With r²SCAN+U, we obtain for LiMnVO4 in Cmcm, No. 63 an E_above_hull of 0.0 meV/atom and a ρ_calc of 3.71 g cm⁻³.
Calculations on Ti4O5 in I4/m (wavelength: 633, thickness: 10) with DFT-r2SCAN yield a redness (a*) of -2, a b* of 3, a chroma C* of 3, a solar-weighted absorptance of a planar surface of 25 %, a visible light transmittance of a film 10 nm thick of 45 % and a width of the photon-energy interval showing hyperbolic behaviour of 0.12 eV.
Calculations on RbK2Bi in P-6m2, No. 187 with DFT-HSE06 yield a computed min. direct gap of 0.49 eV and a computed fundamental gap including spin–orbit effects of 0.00 eV.
With r²SCAN+rVV10, we obtain for TlBr3 (thallic bromide) in C2/m, No. 12 an effective mass of electrons at an angle of 13° to the normal of the ab plane of 0.50 m₀, an effective electron mass at 13° to the a direction of 0.63 m₀ and a m_e*[010] of 0.82 m₀.
With DFT-r2SCAN, we obtain for D022 VPt3 in I4/mmm, No. 139 (uniaxial strain ε = -1% along [001]) a volume per atom of 14.7 Å³/atom. As measured, unstrained VPt3 (I4/mmm) has a volume of 14.58 Å³/atom (diffraction).
With DFT-r2SCAN, we obtain for KLaPdO3 in C2/m, No. 12 a K-site V_zz of -0.94 ×10²¹ V/m², an EFG asymmetry parameter η at the K site of 0.08, a size of the K NMR quadrupolar coupling C_Q of 1.37 MHz, a highest NQR transition frequency for K of 0.683 MHz, a La-site V_zz of 5.47 ×10²¹ V/m² and an EFG asymmetry parameter η at the La site of 0.96.
With DFT-HSE06, we obtain for PbCdMnCl6 in P-31c, No. 163 a computed VBM–CBM gap of 4.41 eV.
With r²SCAN+rVV10 shifted to the HSE06 gap, we obtain for C26H31NO3 in P1, No. 1 an index of refraction at 589 nm for light polarized 56° from the c-axis of 1.67, a refractive index at 589 nm in a direction 17° from the b axis of 1.69 and a 589 nm refractive index along an indicatrix axis inclined at 39° to a of 1.77.
Calculations on Fe2CoPt3Ni2 in R3m, No. 160 with EAM (force field) yield a bulk modulus K of 175 GPa.
Calculations on MgCl2 on GeI2 with r²SCAN+rVV10 with HSE06 band edges (remark: this method failed a lab check: barrier for holes) yield a barrier height for holes going from GeI2 to MgCl2 of 2.99 eV.
With DFT (LDA), we obtain for TiHf2NbO8 in Cm, No. 8 (remark: doubtful: the average over energy may be far from the value at the Fermi level itself, and can even change the other way) a density of states within about 0.4 eV of the Fermi energy of 0.600 states/eV per atom.
With PET-OMAD-S (machine-learned potential), we obtain for Ca5S4Se in I4/mmm, No. 139 (remark: without LO-TO splitting) an ω_max(Γ) of 305 1/cm.
Calculations on Tl2AgCo3F12 in R-3m, No. 166 with r²SCAN+U yield a minimum Co–F interatomic distance of 1.84 Å, a minimum Ag–F interatomic distance of 2.51 Å and a minimum Tl–F interatomic distance of 2.69 Å.
With DFT-r2SCAN, we obtain for the (0001) surface of 2H-LiNbS2 (remark: may be polar) an E_surf of 1.30 J/m^2.
With DFT-r2SCAN, we obtain for ScNiRhSi3 in I4/mmm, No. 139 a spectral reflectance R(λ) at 450 nm of 46 %, a spectral reflectance R(λ) at 550 nm of 48 %, a spectral reflectance R(λ) at 633 nm of 53 % and a spectral reflectance R(λ) at 650 nm of 54 %.
With DFT-PBEsol, we obtain for La3AuN3 in P4/mmm, No. 123 a lowest zone-center optical phonon frequency (negative if imaginary) of 81.54 1/cm, a phonon resistivity ρ_ph perpendicular to c at T = 300 K of 19.66 micro-ohm cm, a c-axis resistivity due to electron-phonon scattering at 300 K of 48.76 micro-ohm cm, an electron-phonon coupling strength λ of 0.211 and an electronic mean free path at T = 300 K of 11.22 nm.
Calculations on cubic GeV4S8 with DFT-r2SCAN yield a Ge-site V_zz of 0.29 ×10²¹ V/m², an EFG asymmetry parameter η at the Ge site of 0.00, a size of the Ge NMR quadrupolar coupling C_Q of 1.37 MHz, a highest NQR transition frequency for Ge of 0.228 MHz, a V-site V_zz of -1.99 ×10²¹ V/m² and an EFG asymmetry parameter η at the V site of 0.39.
With DFT-PBEsol, we obtain for LaPdAl in P-6m2, No. 187 (with the lattice vectors of LaPdGa) a bulk resistivity × MFP, basal plane of 10.47 10⁻¹⁶ Ω m² and a ρλ along the c-axis of 11.80 10⁻¹⁶ Ω m².
Calculations on LiLa2Pt4Ge3 in P-4m2, No. 115 with DFT-r2SCAN yield a computed VBM–CBM gap of 0.00 eV.
Calculations on Y2Au3Al4Si in P-4m2, No. 115 with DFT-r2SCAN yield a formation energy from the elements of -0.69 eV per atom.
Calculations on Cs2WBr6 (cesium hexabromotungstate(IV)) in Fm-3m, No. 225 with r²SCAN+U+rVV10 yield an E_above_hull of 0.0 meV/atom and a ρ_calc of 5.07 g cm⁻³.
With DFT-r2SCAN, we obtain for Sr3YIrO6 in R-3c, No. 167 a formation energy from the elements of -2.76 eV per atom.
Calculations on SrGaSn in P6_3/mmc, No. 194 with r²SCAN with spin–orbit coupling (remark: The undoped crystal's own electrons and holes change the coefficient by 10 μV/K or more up to 10²¹ per cm³ at 300 K, up to 10²¹ at 600 K and up to 10²¹ at 900 K, and the second set's often at heavier doping and lower temperature too. Those values, of which some even have their sign reversed, hang on the overlap, and on giving electrons and holes the same relaxation time. r2SCAN can close a real gap. HSE06 gives these bands no gap) yield an undoped thermopower at 300 K with ∇T along a of -8 μV/K, an undoped thermopower at 600 K with ∇T along a of -21 μV/K, an undoped thermopower at 900 K with ∇T along a of -33 μV/K, a Seebeck coefficient S_c of the undoped material at 300 K of -11 μV/K, a Seebeck coefficient S_c of the undoped material at 600 K of -27 μV/K and a Seebeck coefficient S_c of the undoped material at 900 K of -37 μV/K.
Calculations on TiTe5 in Cmcm, No. 63 with r²SCAN+rVV10 yield a modulus of rigidity (G) of 12.3 GPa, a Young's modulus of 31.9 GPa, a Poisson coefficient of 0.29, a ρ_calc of 5.94 g cm⁻³, a K of 22.2 GPa and an A_U of 14.
With HSE06 with spin–orbit coupling, we obtain for the junction between ZnSe and In0.4375Ga0.5625As0.3125P0.6875 on a (110) Ge substrate (remark: this method failed a lab check: barrier for electrons) a barrier height for electrons going from ZnSe to In0.4375Ga0.5625As0.3125P0.6875 of -0.022 eV.
Calculations on VCr2Mn in F-43m, No. 216 with DFT-r2SCAN yield a Drude plasma energy ħΩ_p of 2.49 eV, an rms band velocity at the Fermi level of 4.19 ×10⁵ m/s, a resistivity–mean free path product (ρλ) of 35.8 ×10⁻¹⁶ Ω m² and a spin polarisation of the current of 70 %.
Calculations on Sr2CdBr6 in P-3, No. 147 with r²SCAN+rVV10 shifted to the HSE06 gap yield an index of refraction at 589 nm for light polarized perpendicular to the c-axis of 2.05 and a refractive index n_c at 589 nm of 1.98.
With r²SCAN+U, we obtain for Cu2CoSiO5 in C2/m a ρ_calc of 4.75 g cm⁻³ and a decomposition energy (negative if stable) of 37 meV/atom.
Calculations on YNbRh2Bi2 in Pmn21 with DFT-r2SCAN yield a constant-volume specific heat capacity at 298 K of 0.178 kJ/(kg K).
With HSE06+D3, we obtain for ZrSe2 (zirconium(IV) selenide) in P-3m1, No. 164 a formation energy from the elements of -1.54 eV per atom.
Calculations on Cs2K3NaBr6 in C2/m, No. 12 with r²SCAN+rVV10 yield a computed VBM–CBM gap of 4.76 eV.
With DFT-r2SCAN, we obtain for As on the Te site neighboring a vacant Te site in sphalerite-type cadmium(II) telluride (remark: the host may rearrange around As_Te–v_Te(-1)) a metastable (-1/0) CTL above the VBM of 0.50 eV.